Task: estimate the r2SCAN+rVV10 result for BeIn2S4 [Fd-3m].
Answer: shear modulus 42 GPa and Young's modulus 108 GPa

Task: estimate the a fit to the RPA's screening (on r2SCAN's bands) result for 2H-CuAlO2.
Answer: inverse range of the screening 1.40 Å⁻¹

Q: What does PBEsol give for Fe3CoPt2 [P2/m] (-3.6% biaxial strain in the (010) plane, other dimensions held)?
A: The calculated band gap is 0.00 eV.

Q: What does r2SCAN give for wurtzite GaAs [P63mc]?
A: The lattice constant a is 3.994 Å and the lattice constant c is 6.587 Å.
Measurements on it find a = 3.989, c = 6.564 Å (powder).

Task: estimate the r2SCAN+U result for Fe2(O2)F5 [Imma].
Answer: shear modulus 24.1 GPa, Young's modulus 59.1 GPa, Poisson ratio 0.22, density 3.41 g/cm³, hydrostatic bulk modulus 16.7 GPa and universal anisotropy index 5.3

Task: estimate the r2SCAN+U result for ScIn2CrO6 [R3] (calculated at 300 K).
Answer: lattice thermal conductivity (a) 12 W/(m K), lattice thermal conductivity (b) 12 W/(m K) and lattice thermal conductivity (c) 12 W/(m K)

Q: What does PBEsol give for MgCd3Te4 [P3m1] (remark: without LO-TO splitting)?
A: The highest zone-center phonon is 256 cm⁻¹.

Task: estimate the r2SCAN result for RaBa5Ta36O96 [C2].
Answer: magnetic moment 0.00 μB per atom

Q: What does PBEsol give for a neutral Zr interstitial in Zr8C4O [P-4m2] (26-atom cell)?
A: The density of states within about 0.4 eV of the Fermi level is 0.569 states/eV per atom.

Q: What does r2SCAN with HSE06 band edges give for a Li_Ca center in orthorhombic antiperovskite Ca3AsN (8d site (0.22, 0.02, 0.72))?
A: The transition level above valence band (0/-1) is 0.01 eV and the transition level below conduction band (0/-1) is 1.69 eV.

Q: What does r2SCAN give for Ag2In3Sn [Fmm2]?
A: The density is 8.304 g/cm³, the mean distance from In to its 15 nearest neighbours is 3.383 Å and the mean distance from Sn to its 15 nearest neighbours is 3.384 Å.

Task: estimate the HISS result for Cd3ZnSe3Te (010) [Cm] (8.6 Å thick film).
Answer: calculated band gap 2.76 eV